Simulation summary

HfTiC2 in P4/mmm by optB88-vdW (remark: doubtful: it includes the strain energy of another functional's geometry) -> TiC–HfC mixing energy (Fm-3m endmembers as reference) 59.48 meV per atom
Fe6CoGa in P4/mmm by DFT (r2SCAN) -> E_form -0.10 eV atom⁻¹
potassium lanthanum sulfide in R-3m, +4.5% biaxial strain parallel to (0001), zero out-of-plane strain by DFT (LDA) (remark: without LO-TO splitting) -> maximum zone-center phonon frequency (no LO-TO splitting) 222 cm⁻¹
VMo4AlC4 in R3m, spin-unpolarized by DFT (r2SCAN) -> volume 11.1 Å3/atom
Sr6PdPt in R-3 by DFT (r2SCAN) -> E_form -0.46 eV atom⁻¹
AgHg2AsI2 in I-42d by r²SCAN+D4 -> crystal density 7.04 g/cm^3, decomposition energy (negative if stable) 18 meV per atom
SbS3F5 in P1 by r²SCAN+D4 -> crystal density 3.09 g/cm^3
Cd2SSe in P-4m2 by rev-vdW-DF2 -> volume 27.7 Å3/atom
Zr3Re4Os5 in P3m1 by DFT (r2SCAN) -> volume 16.5 Å3/atom
InGa2P3 in I-4m2 by GFN1-xTB (tight binding) -> volume 23.4 Å3/atom
K2PdBrF3 in Amm2 by GW (G0W0@HSE06) -> theoretical VBM–CBM gap 4.74 eV
IrPSe in P213 by rev-vdW-DF2 -> E_form -0.64 eV atom⁻¹
KSnSb in P63mc by hybrid DFT (HSE06) -> theoretical minimum direct energy gap 0.823 eV
sodium yttrium sulfide in R-3m, using the NaInS2 cell parameters by DFT-PBEsol -> lowest optical-branch frequency at the BZ center (negative for an imaginary mode) 146.2 cm⁻¹
Ni3SnIn2 in P-6m2 by MACE-MPA-0 (machine-learned potential) -> lowest optical-branch frequency at the BZ center (negative for an imaginary mode) 69.00 cm⁻¹
Ag3Rh in P-6m2 by PET-OMat-S (machine-learned potential) -> elastic modulus C44 27.19 GPa, isotropic Poisson ratio (VRH) 0.349, polycrystalline longitudinal sound velocity 3.993 km/s, shear sound speed (polycrystalline) 1.921 km/s, Debye temperature Θ_D from the average sound velocity 251.6 K
zinc germanium nitride in R-3m by DFT-PBEsol -> directional harmonic mean hole mass ⟨1/m_h*⟩⁻¹ 0.620 m0, G_VRH 101.7 GPa, modulus of elasticity (Hill average) 263.7 GPa, elastic modulus C11 446.2 GPa, elastic modulus C12 127.7 GPa
Sr4MnO5 in R-3m by r²SCAN+U -> theoretical E_g (direct) 2.72 eV
LiPd2H2 in I4/mmm, spin-unpolarized by DFT (r2SCAN) -> volume 9.9 Å3/atom
β-MgPd3 by AM05 (remark: doubtful) -> average Fermi velocity 3.548 10⁵ m/s
In2AlN3 in P-3m1, +1.2% uniaxial strain along [0001] by PET-MAD-S 1.6 (machine-learned potential) -> strain energy 2.061 meV per atom, σ_uniaxial (tensile > 0) 4.960 GPa
CsGeBrI2 in P4/mmm by rev-vdW-DF2 -> E_form -1.23 eV atom⁻¹
Cs2PdIrO4 in Amm2 by DFT (r2SCAN) -> crystal density 5.32 g/cm^3, decomposition energy (negative if stable) 26 meV per atom, cohesive energy 4.10 eV atom⁻¹
CsAlTe2 in I-42d by hybrid DFT (HSE06) -> theoretical VBM–CBM gap 3.03 eV
Ni3In2Se2 in R-3m by DFT (r2SCAN) -> volume 17.1 Å3/atom
Al3NP2 in P3m1, (11-20) plane strained biaxially by -1.6% by PBEsol+D3(BJ) -> volume 16.3 Å3/atom
silicon carbide in P-6m2 by PET-MAD-S 1.6 (machine-learned potential) -> volume 10.8 Å3/atom; vs lab value: SiC (R3m): volume 10.36 Å³/atom (diffraction)
YIrSi in Pnma by DFT (r2SCAN) -> shear modulus of elasticity 80 GPa, Young's modulus (Y) 204 GPa
BaCoAl4Si2 in P4/mmm by DFT (r2SCAN) -> bulk modulus B 89 GPa
BiThN in P4/nmm by r²SCAN+rVV10 -> E_form -1.39 eV atom⁻¹
vacancy-ordered double perovskite Cs2SnBr6 in Fm-3m by r²SCAN+rVV10 -> crystal density 4.57 g/cm^3, decomposition energy (negative if stable) -87 meV per atom, cohesive energy 2.98 eV atom⁻¹
Li2CuSn2 in I41/amd by DFT (r2SCAN) -> phonon-limited resistivity along the most conductive direction at 300 K 11.45 μΩ-cm, resistivity anisotropy ρ_max/ρ_min 1.27, phonon-limited resistivity at 77 K from the Ziman formula (r2SCAN) 1.90 μΩ-cm, r2SCAN relative temperature coefficient of the electron-phonon resistivity, d(ln ρ)/dT, at 300 K 0.369 % per K, Drude relaxation time at 300 K (r2SCAN) 15.4 fs, plasma energy ħω_p (r2SCAN) 5.07 eV